We ran LDA+U on O1-NiO2 [P-3m1] and found that its hole effective mass mh* harmonically averaged over directions is 2.314 m_e.
When Fr2TeCl6 [Fm-3m, No. 225] is calculated with GGA-PBEsol, the hole effective mass mh* harmonically averaged over directions is 2.200 m_e, the GH is 5.89 GPa, the Hill-averaged Young's modulus is 14.96 GPa, the C11 is 17.07 GPa and the C12 is 7.66 GPa.
We ran mBJ on TlKO [C2/m, No. 12] (ε_[010] = -2.4%, uniaxial) and found that its hole effective mass mh* harmonically averaged over directions is 1.496 m_e.
We ran r²SCAN on Sc5RbTe2Se6 [Cm, No. 8] and found that its hole effective mass mh* harmonically averaged over directions is 0.314 m_e and its enthalpy of mixing ΔH_mix from the C2/m end members RbSc5Te8 and RbSc5Se8 is 16.33 meV atom⁻¹.
When AuKCsAs [Ama2, No. 40] is calculated with r²SCAN+SOC (remark: doubtful), the hole effective mass mh* harmonically averaged over directions is 3.163 m_e.
We ran MGGAC on C2H6O2S [Cmcm, No. 63] and found that its hole effective mass mh* harmonically averaged over directions is 2.250 m_e.
We ran r²SCAN on SrPb3S4 [Cmmm] (remark: doubtful) and found that its hole effective mass mh* harmonically averaged over directions is 0.162 m_e.
We ran LDA on C13H12N2O2 [P-1, No. 2] (+1.6% (001) biaxial strain) and found that its hole effective mass mh* harmonically averaged over directions is 5.309 m_e.
When SnLa2SrO6 [R-3, No. 148] (lattice fixed to that of CaLa2SnO6) is calculated with WC, the hole effective mass mh* harmonically averaged over directions is 1.127 m_e.
When anti-K2NiF4-type K4OBr2 (uniaxially strained by +3% along [110], zero transverse strain) is calculated with GGA-PBEsol (remark: doubtful), the hole effective mass mh* harmonically averaged over directions is 1.499 m_e.
We ran rev-vdW-DF2 on HIrS2 [Pmn21, No. 31] and found that its hole effective mass mh* harmonically averaged over directions is 0.273 m_e, its GH is 33.99 GPa, its Hill-averaged Young's modulus is 82.57 GPa, its median photon energy of the optical transitions is 2.837 eV and its ν_VRH is 0.214.
When ordered Cs0.5Na0.5MgSb0.75As0.25 [I4mm, No. 107] is calculated with LDA, the hole effective mass mh* harmonically averaged over directions is 0.473 m_e.
We ran rev-vdW-DF2 on PN2Cl5 [P1, No. 1] (under 1.5 GPa pressure) and found that its hole effective mass mh* harmonically averaged over directions is 2.892 m_e.
We ran r²SCAN on ordered Ba0.5Sr0.25Ca0.25Se [Cmmm, No. 65] and found that its hole effective mass mh* harmonically averaged over directions is 0.485 m_e, its maximum phonon frequency at Γ (simulation cell) is 172.6 cm-1 and its enthalpy of mixing ΔH_mix from the Cmmm end members Ba3CaSe4 and Sr3CaSe4 is 34.84 meV atom⁻¹.
We ran r²SCAN+D3(BJ) on ordered HfSnS2.5Se1.5 [P3m1, No. 156] and found that its hole effective mass mh* harmonically averaged over directions is 0.348 m_e.
When CrLiS2 [C2/m, No. 12] is calculated with GGA-PBEsol, the hole effective mass mh* harmonically averaged over directions is 1.541 m_e and the max. atomic spin moment ms is 2.488 μB. Measurements on CrLiS2 (P-3m1) find an ordered moment of 2.26 μB (for Cr, by neutron scattering).
We ran rVV10 on CuSCO3F3 [R-3, No. 148] and found that its hole effective mass mh* harmonically averaged over directions is 4.909 m_e and its maximum phonon frequency at Γ (simulation cell) is 1102 cm-1.
We ran GGA-PBEsol on Bi2CuKCs4 [R-3m, No. 166] (remark: doubtful: the gap is so narrow that the bands may be inverted) and found that its hole effective mass mh* harmonically averaged over directions is 0.891 m_e.
We ran vdW-DF-C09 on ordered CuIn0.5Ga0.5O2 [P2/m, No. 10] and found that its hole effective mass mh* harmonically averaged over directions is 1.164 m_e.
We ran LDA on HgRb2Te [Fm-3m, No. 225] (remark: doubtful) and found that its hole effective mass mh* harmonically averaged over directions is 0.734 m_e.
When Zn2Sb2O7 [C2/m] (+2.4% uniaxial strain along [001], other dimensions held) is calculated with AK13, the hole effective mass mh* harmonically averaged over directions is 3.432 m_e.
When CsNa2BiSe4 [I-42m] is calculated with HSE06 (remark: doubtful), the hole effective mass mh* harmonically averaged over directions is 4.628 m_e.
We ran rVV10 on ordered BiBr2I0.5Cl0.5 [Cm, No. 8] (remark: doubtful) and found that its hole effective mass mh* harmonically averaged over directions is 1.527 m_e.
We ran LDA on SrO [P63/mmc] (+2% biaxial strain in the (11-20) plane) and found that its hole effective mass mh* harmonically averaged over directions is 0.756 m_e, its energy relative to the unstrained structure is 7.979 meV atom⁻¹ and its average in-plane stress (tensile positive) is 4.030 GPa.
When C2H8N2 [P21/c] (at 1 GPa) is calculated with TASK (remark: doubtful), the hole effective mass mh* harmonically averaged over directions is 1.242 m_e.
When Fr5HF4 [I4/m, No. 87] is calculated with HSE12+SOC (remark: doubtful), the hole effective mass mh* harmonically averaged over directions is 1.370 m_e.
We ran r²SCAN+D3(BJ) on CdBiO2F [P21/m] and found that its hole effective mass mh* harmonically averaged over directions is 1.518 m_e.
We ran GGA-PBEsol on ordered CdS0.4Te0.6 [I-4m2, No. 119] and found that its hole effective mass mh* harmonically averaged over directions is 0.159 m_e, its GH is 14.89 GPa, its Hill-averaged Young's modulus is 40.47 GPa, its C11 is 74.97 GPa and its C12 is 30.56 GPa.
When IrSbP [P21/c, No. 14] (-0.8% (001) biaxial strain) is calculated with TASK (remark: doubtful), the hole effective mass mh* harmonically averaged over directions is 0.373 m_e.
When Bi2CsF7 [Cmmm, No. 65] is calculated with GGA-PBEsol, the hole effective mass mh* harmonically averaged over directions is 0.789 m_e, the GH is 17.03 GPa, the Hill-averaged Young's modulus is 45.86 GPa, the ν_VRH is 0.347 and the longitudinal sound speed in the polycrystalline material is 3.532 km s⁻¹.
When ordered WSe1.25Te0.75 [Cm, No. 8] (ε_[010] = +3.6%, uniaxial) is calculated with rev-vdW-DF2, the hole effective mass mh* harmonically averaged over directions is 0.975 m_e, the energy relative to the unstrained structure is 12.64 meV atom⁻¹ and the tension-positive uniaxial stress is 4.814 GPa.
When Li2BeSnSe4 [I-4] (at 1 GPa) is calculated with r²SCAN, the hole effective mass mh* harmonically averaged over directions is 0.541 m_e.